The first ionisation energy of promethium is 539 kJ/mol.

The measured first ionisation energy of samarium is 545 kJ/mol.

The measured first ionisation energy of europium is 547 kJ/mol.

The measured first ionisation energy of gadolinium is 593 kJ/mol.